Task: estimate the r2SCAN meta-GGA result for PtCuSi (Pnma).
Answer: volume per atom 14.4 Å³ per atom

Q: What does r2SCAN meta-GGA give for Ba₆Er₂Ga₄O₁₅ (P2/c)?
A: The volume per atom is 16.1 Å³ per atom.

Task: estimate the r2SCAN meta-GGA result for AgBiSb₂Te₄ (Fmmm).
Answer: volume per atom 30.5 Å³ per atom

Q: What does r2SCAN+D3(BJ) give for ordered InSe₀.₅S₀.₅ (R3m)?
A: The volume per atom is 28.0 Å³ per atom.

Q: What does HSE06 hybrid DFT give for Y₃AlO₆ (R-3)?
A: The volume per atom is 13.0 Å³ per atom.

Q: What does r2SCAN meta-GGA give for Y₃RhSi₃ (C2/m)?
A: The volume per atom is 20.2 Å³ per atom.

Task: estimate the r2SCAN+U result for Ca₂Cu(PO₄)₂ (C2/m).
Answer: volume per atom 12.8 Å³ per atom

Task: estimate the r2SCAN+rVV10 result for zinc-blende BePo.
Answer: volume per atom 25.0 Å³ per atom

Q: What does PET-OMAD-S (machine-learned potential) give for BaW7O9 (P4/mmm)?
A: The volume per atom is 11.9 Å³ per atom.

Task: estimate the SevenNet-l3i5 (machine-learned potential) result for GdCuMnGe₂ (I-4m2) ((100) in-plane biaxial strain of -2.4%).
Answer: volume per atom 17.1 Å³ per atom

Q: What does r2SCAN meta-GGA give for Rh₄InSn₆ (I-42m)?
A: The volume per atom is 21.1 Å³ per atom.

Task: estimate the r2SCAN meta-GGA result for Mg2SeS (P-4m2).
Answer: volume per atom 24.4 Å³ per atom

Task: estimate the r2SCAN+rVV10 result for RbAgZnTe₂ (Cmme).
Answer: volume per atom 32.5 Å³ per atom

Q: What does revPBE+D3 give for wurtzite BeO (P6₃mc)?
A: The volume per atom is 6.8 Å³ per atom.
Experiment gives it a volume of 6.90 Å³/atom (diffraction).

Q: What does r2SCAN+rVV10 give for luzonite-type InGa3P4 (P-43m)?
A: The volume per atom is 21.4 Å³ per atom.

Task: estimate the r2SCAN+rVV10 result for FePt₅Zn₄ (P4/mmm).
Answer: volume per atom 13.9 Å³ per atom

Q: What does r2SCAN+rVV10 give for MnZnSb (P2₁/m)?
A: The volume per atom is 18.5 Å³ per atom.

Task: estimate the r2SCAN+U result for Cs₂V₃MoF₁₂ (R-3m).
Answer: volume per atom 16.7 Å³ per atom

Task: estimate the PET-OMat-S (machine-learned potential) result for La₂CoNi₅Cu₄ (Cmmm).
Answer: volume per atom 14.8 Å³ per atom

Task: estimate the HISS result for Cu₂ZnSnSe₄ (I-42m).
Answer: volume per atom 23.1 Å³ per atom
Experimentally, it has a volume of 22.93 Å³/atom (diffraction).

Q: What does HSE12s give for L10 MnPd (P4/mmm) (-2.25% uniaxial strain along [110])?
A: The volume per atom is 15.7 Å³ per atom.
When unstrained MnPd (P4/mmm) is measured, the volume is 14.84 Å³/atom (diffraction).

Task: estimate the r2SCAN meta-GGA result for Pu₃O₈ (Cmcm).
Answer: volume per atom 15.3 Å³ per atom

Q: What does MACE-MPA-0 (machine-learned potential) give for NbIrPb (F-43m)?
A: The volume per atom is 21.3 Å³ per atom.

Q: What does OFR2 give for TaCoNi2 (P4/mmm)?
A: The volume per atom is 11.8 Å³ per atom.

Q: What does r2SCAN+rVV10 give for As2Te2Se (R-3m)?
A: The volume per atom is 26.7 Å³ per atom.

Q: What does r2SCAN meta-GGA give for CaMo5O8 (P21/c)?
A: The volume per atom is 11.5 Å³ per atom.

Task: estimate the r2SCAN+rVV10 result for NaTl₂ScI₆ (R3).
Answer: volume per atom 39.2 Å³ per atom

Task: estimate the r2SCAN meta-GGA result for MgIrIn (P42/mnm).
Answer: volume per atom 20.6 Å³ per atom

Task: estimate the r2SCAN meta-GGA result for Ca₂Cu (C2/m).
Answer: volume per atom 30.5 Å³ per atom

Task: estimate the r2SCAN meta-GGA result for CaPd2Bi (Fm-3m).
Answer: volume per atom 20.3 Å³ per atom

Task: estimate the r2SCAN meta-GGA result for spinel MgRh₂O₄.
Answer: volume per atom 11.2 Å³ per atom
In the lab, it shows a volume of 11.08 Å³/atom (diffraction).

Task: estimate the r2SCAN+rVV10 result for SrSn₂Sb₂ (R-3m).
Answer: volume per atom 32.1 Å³ per atom